Simulation summary

ZnNi2Nb2 (space group P4/mbm) was studied in DFT (r2SCAN), where its formation energy per atom equals -0.16 eV atom⁻¹.

CuSrGe (space group P63/mmc) was studied in MS0, where its formation energy per atom equals -0.43 eV atom⁻¹.

Within DFT (r2SCAN), Sc2Co (space group I4/mcm) is found to have a formation energy per atom of -0.13 eV atom⁻¹. As measured, it has a formation enthalpy of -80.2 kJ/mol (by direct synthesis calorimetry).

Within hybrid DFT (HSE06), SnCa6S8 (space group Fm-3m) is found to have a formation energy per atom of -1.95 eV atom⁻¹.

ordered In0.5Ga0.5S (space group C2/c) was studied in PET-OMat-S+D3(BJ) (machine-learned potential), where its formation energy per atom equals -0.64 eV atom⁻¹.

Within r2SCAN+rVV10, SnInAgS4 (space group Imma) is found to have a formation energy per atom of -0.57 eV atom⁻¹.

Within r2SCAN+rVV10, CdRbSbBr6 (space group P312) is found to have a formation energy per atom of -1.07 eV atom⁻¹.

Within DFT (r2SCAN), CrVSi4 (space group P2) is found to have a formation energy per atom of -0.34 eV atom⁻¹.

Sr2PrCu2GaO7 (space group Ima2) was studied in DFT (r2SCAN), where its formation energy per atom equals -2.31 eV atom⁻¹.

Within DFT-PBEsol, MnLiKCl6 (space group P312) is found to have a formation energy per atom of -1.39 eV atom⁻¹.

FeB-type ThSi was studied in LAK, where its formation energy per atom equals -0.71 eV atom⁻¹. Experiment gives it a formation enthalpy of -126 kJ/mol (298 K).

Within r2SCAN+rVV10, Nb2O13Se4 (space group Pc) is found to have a formation energy per atom of -1.57 eV atom⁻¹.

Within DFT (r2SCAN), NbIr2Co (space group P4/mmm) is found to have a formation energy per atom of -0.47 eV atom⁻¹.

Hf5FeRu4 (space group P4/mmm) was studied in DFT (r2SCAN), where its formation energy per atom equals -0.72 eV atom⁻¹.

Within DFT (r2SCAN), VMn4Zn10 (space group C2/m) is found to have a formation energy per atom of -0.11 eV atom⁻¹.

KBaP (space group F-43m) was studied in RPA@r2SCAN, where its formation energy per atom equals -0.83 eV atom⁻¹.

Ga2Ni4AgCo (space group I4/mmm) was studied in DFT (r2SCAN), where its formation energy per atom equals -0.09 eV atom⁻¹.

Within DFT (r2SCAN), Li4NAt (space group Pbcm) is found to have a formation energy per atom of -0.68 eV atom⁻¹.

AgNi(SO4)2 (space group P-1) was studied in DFT (r2SCAN), where its formation energy per atom equals -1.22 eV atom⁻¹.

Within MACE-MPA-0 (machine-learned potential), Cu3K2RbAs2 (space group R-3m) is found to have a formation energy per atom of -0.31 eV atom⁻¹.

Within DFT (LDA), AlWV2 (space group P42/mmc) is found to have a formation energy per atom of -0.13 eV atom⁻¹.

Within DFT-PBEsol, B8AsP3Sb4 (space group C2) is found to have a formation energy per atom of 0.07 eV atom⁻¹.

VCoNaSe3 (space group P21/m) was studied in DFT (r2SCAN), where its formation energy per atom equals -0.84 eV atom⁻¹.

ordered Ga0.5Al0.5Te (space group P-6m2) was studied in DFT (r2SCAN), where its formation energy per atom equals -0.45 eV atom⁻¹.